{"compound": "non-crystalline Ta18.6Y10.9Zr2.6O67.9", "method": "r²SCAN+rVV10", "remark": "a learned potential made the glass", "density [g/cm3]": 7.09}
{"compound": "Nb3TeI4Cl3", "space_group": "P3m1", "method": "r²SCAN+rVV10", "first-order pressure coefficient of the electronic gap [meV/GPa]": 0.4, "calculated bandgap volume deformation potential αV [eV]": -0.01, "calculated derivative of the smallest direct gap with respect to ln V [eV]": 0.00, "incompressibility K [GPa]": 20.5}
{"compound": "C8H7CuO2S", "space_group": "Pc", "method": "r²SCAN+rVV10", "formation energy per atom [eV/atom]": -0.22}
{"compound": "HfO2", "space_group": "P4_2/nmc", "system": "-1.2% biaxial strain in the (100) plane", "method": "revTPSS", "atomic volume [Å3/atom]": 10.8, "expt.": "unstrained HfO2 (P21/c): volume 11.53 Å³/atom (diffraction)"}
{"compound": "NH4VBP2O8(OH)", "space_group": "P21/c", "method": "r²SCAN+U", "elastic modulus c46 [GPa]": 22.9}
{"compound": "Gd2Ge2O7", "space_group": "P-1", "method": "r²SCAN", "B0 [GPa]": 119}
{"compound": "Mg6Sb2N", "space_group": "Fm-3m", "method": "r²SCAN", "interband ε2 at 3 eV": 23, "interband ε2 at 5 eV": 6.7}
{"compound": "NaVO2", "space_group": "C2/m", "method": "r²SCAN+U", "atomic volume [Å3/atom]": 10.4}